Calculations on YAl(BO3)2 (R-3) with r2SCAN, quasi-harmonic to first order, at constant pressure, with the electrons' part, if any yield a heat capacity at constant pressure at 300 K by r2SCAN of 152 J/(mol K). Calculations on C-type lanthana (La2O3) with r2SCAN, quasi-harmonic to first order, at constant pressure, with the electrons' part, if any yield a heat capacity at constant pressure at 300 K by r2SCAN of 109.5 J/(mol K). In the lab, La2O3 (P-3m1) shows a heat capacity of 108.8 J/(mol K) (298.15 K, evaluated compilation). With r2SCAN, quasi-harmonic to first order, at constant pressure, with the electrons' part, if any, we obtain for Cd2MnTe3 (P3m1) a heat capacity at constant pressure at 300 K by r2SCAN of 145.8 J/(mol K). Calculations on Hf2Ni2Rh4B (I4/mmm) with r2SCAN, quasi-harmonic to first order, at constant pressure, with the electrons' part, if any yield a heat capacity at constant pressure at 300 K by r2SCAN of 207.9 J/(mol K). Calculations on Ta6Cu8Be15 (Fm-3m) with r2SCAN, quasi-harmonic to first order, at constant pressure, with the electrons' part, if any yield a heat capacity at constant pressure at 300 K by r2SCAN of 580 J/(mol K). With r2SCAN, quasi-harmonic to first order, at constant pressure, with the electrons' part, if any, we obtain for Nb3Au (Pm-3n) a heat capacity at constant pressure at 300 K by r2SCAN of 101.2 J/(mol K). With r2SCAN, quasi-harmonic to first order, at constant pressure, with the electrons' part, if any, we obtain for CaMgSi (P4/nmm) a heat capacity at constant pressure at 300 K by r2SCAN of 70.2 J/(mol K). With r2SCAN, quasi-harmonic to first order, at constant pressure, with the electrons' part, if any, we obtain for MgRh2P (Cmcm) a heat capacity at constant pressure at 300 K by r2SCAN of 94.0 J/(mol K). With r2SCAN+rVV10, quasi-harmonic to first order, at constant pressure, with the electrons' part, if any, we obtain for BeZnGe2As4 (I-42m) a heat capacity at constant pressure at 300 K by r2SCAN of 179.2 J/(mol K). With r2SCAN, quasi-harmonic to first order, at constant pressure, with the electrons' part, if any, we obtain for Sr6Y2Al4O15 (C2) a heat capacity at constant pressure at 300 K by r2SCAN of 535 J/(mol K). With r2SCAN, quasi-harmonic to first order, at constant pressure, with the electrons' part, if any, we obtain for Ti3SiC2 (P63/mmc) a heat capacity at constant pressure at 300 K by r2SCAN of 113.4 J/(mol K). Experiment gives Ti3SiC2 (P63/mmc) a heat capacity of 110 J/(mol K) (ceramic, 298 K). With r2SCAN, quasi-harmonic to first order, at constant pressure, with the electrons' part, if any, we obtain for Y7ZrW4N16 (Pm) a heat capacity at constant pressure at 300 K by r2SCAN of 538 J/(mol K). Calculations on PaCoC2 (P4/nmm) with r2SCAN, quasi-harmonic to first order, at constant pressure, with the electrons' part, if any yield a heat capacity at constant pressure at 300 K by r2SCAN of 80.0 J/(mol K). Calculations on calcium metaborate(I) (CaB2O4) with r2SCAN, quasi-harmonic to first order, at constant pressure, with the electrons' part, if any yield a heat capacity at constant pressure at 300 K by r2SCAN of 104.3 J/(mol K). In the lab, it shows a heat capacity of 103.98 J/(mol K) (single crystal, 298 K). With r2SCAN, quasi-harmonic to first order, at constant pressure, with the electrons' part, if any, we obtain for lanthanum borogermanate (LaGeBO5) (P31) a heat capacity at constant pressure at 300 K by r2SCAN of 133.6 J/(mol K). Calculations on MgNb2O6 (Pbcn) with r2SCAN, quasi-harmonic to first order, at constant pressure, with the electrons' part, if any yield a heat capacity at constant pressure at 300 K by r2SCAN of 167.4 J/(mol K).